Calculated properties

Calculations on MgNiCoO4 (Imma) with r2SCAN+U yield an intraband plasma frequency of 0.47 eV, an rms electron group velocity at E_F of 1.15 ×10⁵ m/s, an electrical resistivity times electron MFP of 271 ×10⁻¹⁶ Ω m², a minimum plasma frequency of 0.43 eV, a Drude plasma energy (maximum over directions) of 0.52 eV and a ρλ product along the best axis of 214 ×10⁻¹⁶ Ω m².
With GW (G0W0@r2SCAN), we obtain for Ba1 Nb2 O11 P2 (R-3c) a theoretical bandgap of 5.04 eV. Measurements on Ba1 Nb2 O11 P2 (R-3m) find a band gap of 3.55 eV (powder, UV/Vis spectroscopy).
Calculations on Ag1 Ca1 O4 P1 (Cmcm) with r2SCAN shifted to the HSE06 gap yield a long-wavelength index of refraction of 1.76, an electronic part of the relative permittivity (ε_el) of 3.08, a RI at 589 nm of 1.78, a long-wavelength refractive-index anisotropy of 0.037, a refractive-index anisotropy at 589 nm of 0.039 and an Abbe value of 53.
Calculations on Ge1 Li2 Mn1 Se4 (I-42m) (120° magnetic spiral) with PBEsol+U yield a theoretical bandgap of 1.41 eV.